Simulation summary

When the (2-1-13) facet of Al1 Co4 Ge3 (#146) is calculated with DFT (r2SCAN), the E_surf is 1.53 J m-2.

When Ag2 Al6 Ba1 (#123) is calculated with DFT (r2SCAN), the principal EFG component V_zz at the Ba site is 4.20 ×10²¹ V/m², the EFG asymmetry parameter η at the Ba site is 0.00, the magnitude of e²qQ/h at the Ba site is 24.0 MHz, the highest Ba NQR frequency is 12.0 MHz, the principal EFG component V_zz at the Ag site is -3.13 ×10²¹ V/m² and the EFG asymmetry parameter η at the Ag site is 0.00.

We ran r²SCAN+rVV10 on RbK4AuP2 (P63/mmc) and found that its volume per atom is 32.3 Å^3/atom.

When C14H12F2O8Zn (#15) is calculated with r²SCAN+rVV10, the energy above the convex hull is 197 meV atom⁻¹, the energy of cohesion is 5.04 eV per atom and the density ρ is 1.99 g cm⁻³.

We ran PET-OMat-S (machine-learned potential) on Ti5Ta4Co (P4/mmm) and found that its volume per atom is 16.8 Å^3/atom.

When Cl2 Sn1 (#12) (-1.2% biaxial strain parallel to (100)) is calculated with r²SCAN+rVV10, the volume per atom is 27.0 Å^3/atom. In the lab, unstrained Cl2 Sn1 (Pnma) shows a volume of 26.49 Å³/atom (diffraction).

When a neutral N vacancy (site 2 of 2) in Ga1 N6 Sc5 (#12) (36 atoms per supercell, pure elements as reference) is calculated with PET-OMat-S (machine-learned potential), the ΔE_f is 3.04 eV.

We ran r²SCAN+rVV10 with HSE06 band edges on the Pnma SnSe(100)/P3221 SiO2(10-10) heterojunction and found that its valence band step from SiO2 to SnSe is 4.12 eV and its conduction band step from SiO2 to SnSe is -2.77 eV.

When Cd2 Hg1 Sn2 Te5 (#44) is calculated with DFT (r2SCAN) (remark: doubtful), the near-Fermi-level density of states (DOS, window half-width ≈ 0.2 eV) is 0.246 states/eV per atom.

When Co1 Sc1 Zn1 Zr1 (#99) is calculated with DFT (PBEsol), the softest optical mode frequency at q = 0 (negative if unstable) is 124.5 cm^-1.

When LaCoH6 (R-3m) (-0.5% biaxial strain in the (0001) plane) is calculated with DFT (PBEsol), the volume per atom is 7.9 Å^3/atom.

We ran DFT (r2SCAN) on Al1 Ge1 V1 (#43) and found that its magnetic moment per atom is 0.00 Bohr magnetons per atom.